Computed values

* ScIn2AlN4 (space group Pmm2): LDA average volume per atom 11 Å3/atom
* CuNi3Se4 (space group P-4m2): r²SCAN average volume per atom 19 Å3/atom
* BSi2P (space group I-42d), at 8 GPa: vdW-DF3-opt1 average volume per atom 14 Å3/atom
* Nb2Ti3Mo4 (space group P-3m1): r²SCAN average volume per atom 16 Å3/atom
* CrSnO2 (space group P6_3/mmc), spins parallel: PBEsol average volume per atom 13 Å3/atom
* orthorhombic tantalum(V) nitride: vdW-DF3-opt2 average volume per atom 13 Å3/atom; vs experiment: volume 12.82 Å³/atom (diffraction)
* Ta2Ru4CoNi (space group P4/mmm): mBEEF average volume per atom 13 Å3/atom
* lanthanum sesquiselenide (space group C2/c): PET-MAD-S 1.6 (machine-learned potential) average volume per atom 34 Å3/atom
* TlCuPuBr5 (space group C2/c): r2SCAN+U average volume per atom 35 Å3/atom
* CsNaMgPb (space group Ama2), -1.5% uniaxial strain along [001]: PBEsol average volume per atom 39 Å3/atom
* Tl3AsSe3 (space group R3m): TPSS average volume per atom 30 Å3/atom; vs experiment: volume 28.50 Å³/atom (diffraction)
* NiIr2O6 (space group P321): r²SCAN average volume per atom 10 Å3/atom
* K4CdNp3O12 (space group Im-3m): r2SCAN+U average volume per atom 15 Å3/atom
* fluorite-type AuGa2: BLYP average volume per atom 22 Å3/atom; vs experiment: volume 18.57 Å³/atom (diffraction)
* Cu2CoGeSe4 (space group I-42m): PET-OMat-S (machine-learned potential) (remark: not the ground state) average volume per atom 22 Å3/atom
* Rh3Zn2P (space group P4_132): r²SCAN average volume per atom 14 Å3/atom